[HSE06] C9H7N5 (space group P-1, No. 2): calculated E_g^dir = 4.66 eV, calculated band gap with SOC = 4.65 eV
[HSE06] Cd2CoO4 (space group P2_1/c, No. 14): calculated E_g^dir = 1.94 eV
[HSE06] CsLi6IrO6 (space group R-3m, No. 166): calculated E_g^dir = 1.66 eV
[HSE06] La2GeI2 (space group R-3m, No. 166): calculated E_g^dir = 0.76 eV, calculated band gap with SOC = 0.60 eV, calculated min. direct gap (incl. SOC) = 0.74 eV
[HSE06] Cs2KLaCl6 (space group P2_1/c, No. 14): calculated E_g^dir = 6.85 eV, calculated band gap with SOC = 6.72 eV
[HSE06] C10H10BiN11 (space group Cmc2_1, No. 36): calculated E_g^dir = 4.02 eV, calculated band gap with SOC = 3.49 eV, calculated min. direct gap (incl. SOC) = 3.53 eV
[HSE06+D3] marcasite-type RuSb2 (space group Pnnm): calculated E_g^dir = 0.95 eV [measured: smallest direct gap 0.79 eV (orthorhombic marcasite-type, single crystal, along c, infrared reflectivity)]
[HSE06] YAg2IO6 (space group R-3, No. 148): calculated E_g^dir = 2.98 eV, calculated band gap with SOC = 2.90 eV, calculated min. direct gap (incl. SOC) = 2.90 eV
[HSE06] Mn3TaO8 (space group P1, No. 1): calculated E_g^dir = 2.54 eV, density ρ = 6.61 g/cm3
[HSE06] RbAs4F13 (space group I-4): calculated E_g^dir = 7.10 eV, calculated band gap with SOC = 6.92 eV
[r2SCAN+rVV10] MgGa2As2Se4 (space group R-3m, No. 166): calculated E_g^dir = 0.28 eV
[HSE06] RbKHF (space group R3m, No. 160): calculated E_g^dir = 5.29 eV, calculated band gap with SOC = 4.51 eV
[AM05] chalcopyrite lithium gallium telluride: calculated E_g^dir = 1.74 eV [measured: band gap 2.41 eV]
[HSE06] Ba2LuAlO5 (space group P21/m): calculated E_g^dir = 4.88 eV
[HSE06] molybdenum tetrafluoride (space group Fmmm, No. 69): calculated E_g^dir = 2.18 eV
[HSE06] CsAgMnTe2 (space group Cmme, No. 67): calculated E_g^dir = 2.77 eV, calculated band gap with SOC = 2.56 eV